Compound & Space group & System & Functional & Remark & Result & experiment \\
\hline
intermetallic Nd$_{11}$Ni$_{4}$In$_{9}$ & Cmmm, orthorhombic & - & r²SCAN & - & convex hull distance ΔE$_{hull}$ 0.0 meV atom⁻¹; DOS(E$_{F}$) 0.57 per eV per atom; γ$_{bare}$ 32.2 mJ/(mol K²); D$_{calc}$ 7.68 g cm⁻³ & - \\
intermetallic PtTiCuAl & P4$_{2}$/mmc, tetragonal & - & PBEsol+DMFT & - & Sommerfeld parameter γ 21.500 mJ/(mol K²) & - \\
intermetallic SrIrIn$_{2}$ & Cmcm, orthorhombic & - & r²SCAN & - & constant-volume heat capacity at 50 K 50.0 J/(mol K); constant-volume heat capacity at 100 K 81.2 J/(mol K); constant-volume heat capacity at 200 K 94.4 J/(mol K); constant-volume heat capacity at 298 K 97.2 J/(mol K); constant-volume heat capacity at 600 K 99.2 J/(mol K); constant-volume heat capacity at 1000 K 99.6 J/(mol K) & - \\
ordered AgIn$_{0.5}$Ga$_{0.5}$O$_{2}$ & P$\bar{3}$m1, trigonal & - & r²SCAN & - & vibrational entropy S$_{vib}$ at T = 50 K 11.2 J/(mol K); vibrational entropy S$_{vib}$ at T = 100 K 32.0 J/(mol K); vibrational entropy S$_{vib}$ at T = 200 K 68.8 J/(mol K); vibrational entropy S$_{vib}$ at T = 298 K 98.8 J/(mol K); vibrational entropy S$_{vib}$ at T = 600 K 160.8 J/(mol K); vibrational entropy S$_{vib}$ at T = 1000 K 210.0 J/(mol K) & - \\
cobalt gallium germanide Co$_{4}$Ga$_{3}$Ge & P4/mmm, tetragonal & (110) face, t$_{film}$ = 6.0 Å & PBEsol+DMFT & - & Sommerfeld parameter γ 22.400 mJ/(mol K²) & - \\
Ge-Te-Se glass (35 at.% Te and 29 at.% Se, balance Ge) & - & - & r²SCAN+rVV10 & a learned potential made the glass & S$_{vib}$ at room temperature 5.22 k_B per atom; zero-point vibrational energy 24.1 meV atom⁻¹ & - \\
Nb2Si & I4/mcm & - & PET-OMAD-S (machine-learned potential) & - & lowest zone-center optical phonon frequency (negative if imaginary) 67.10 cm^-1; average linear CTE at room temperature 8.354 10⁻⁶/K; thermodynamic Grüneisen parameter γ$_{th}$ at room temperature 1.593; C$_{p}$(300 K) 69.18 J/(mol K); S(298.15 K) 90.12 J/(mol K) & - \\
silicon boron lithium oxide glass (Si$_{0.62}$B$_{0.26}$Li$_{0.12}$O$_{1.69}$) & - & - & r²SCAN+rVV10 & a learned potential made the glass & S$_{vib}$ at room temperature 1.68 k_B per atom; zero-point vibrational energy 109 meV atom⁻¹ & - \\
intermetallic Ca$_{3}$Pd$_{4}$Sn$_{4}$ & I$\bar{4}$3m, cubic & - & r²SCAN & - & convex hull distance ΔE$_{hull}$ 113 meV atom⁻¹; cohesive energy E$_{c}$ 3.91 eV per atom; DOS(E$_{F}$) 0.51 per eV per atom; γ$_{bare}$ 13.2 mJ/(mol K²); D$_{calc}$ 6.37 g cm⁻³; ΔE$_{f}$ with SOC -0.665 eV per atom & - \\
tantalum nickel germanide TaNiGe$_{2}$ & P4/mmm, tetragonal & - & PBEsol+DMFT & - & Sommerfeld parameter γ 10.476 mJ/(mol K²) & - \\
CeSr2I6 & No. 12 & - & r²SCAN+rVV10 & - & convex hull distance ΔE$_{hull}$ 60 meV atom⁻¹; cohesive energy E$_{c}$ 3.64 eV per atom; DOS(E$_{F}$) 0.43 per eV per atom; γ$_{bare}$ 9.00 mJ/(mol K²); D$_{calc}$ 4.51 g cm⁻³; ΔE$_{f}$ with SOC -1.740 eV per atom & - \\
intermetallic Mn$_{2}$FeRu & P4mm, tetragonal & - & r²SCAN & - & convex hull distance ΔE$_{hull}$ 87 meV atom⁻¹; cohesive energy E$_{c}$ 4.37 eV per atom; DOS(E$_{F}$) 0.72 per eV per atom; γ$_{bare}$ 6.76 mJ/(mol K²); D$_{calc}$ 8.31 g cm⁻³ & - \\
intermetallic Ca$_{4}$AuZn$_{3}$ & Pmm2, orthorhombic & - & r²SCAN & - & convex hull distance ΔE$_{hull}$ 20 meV atom⁻¹; cohesive energy E$_{c}$ 2.43 eV per atom; DOS(E$_{F}$) 0.68 per eV per atom; γ$_{bare}$ 12.80 mJ/(mol K²); D$_{calc}$ 4.43 g cm⁻³; ΔE$_{f}$ with SOC -0.415 eV per atom & - \\
lanthanum cobalt germanide LaCoGe$_{3}$ & I4mm, tetragonal & +2% biaxial strain parallel to (001) & PBEsol+DMFT & - & Sommerfeld parameter γ 5.430 mJ/(mol K²) & unstrained LaCoGe3 (I4mm): Sommerfeld coefficient 4.4 mJ/(mol K²) \\
ordered AlP$_{0.6}$As$_{0.4}$ & Imm2, orthorhombic & - & PET-OMAD-S (machine-learned potential) & - & lowest zone-center optical phonon frequency (negative if imaginary) 75.81 cm^-1; average linear CTE at room temperature 2.855 10⁻⁶/K; thermodynamic Grüneisen parameter γ$_{th}$ at room temperature 0.398; C$_{p}$(300 K) 42.66 J/(mol K); S(298.15 K) 49.28 J/(mol K) & - \\
yttrium telluride Y$_{5}$Te$_{7}$ & C2/m, monoclinic & - & r²SCAN+rVV10 & - & convex hull distance ΔE$_{hull}$ 34 meV atom⁻¹; cohesive energy E$_{c}$ 4.92 eV per atom; DOS(E$_{F}$) 0.23 per eV per atom; γ$_{bare}$ 6.4 mJ/(mol K²); D$_{calc}$ 5.81 g cm⁻³; ΔE$_{f}$ with SOC -1.640 eV per atom & - \\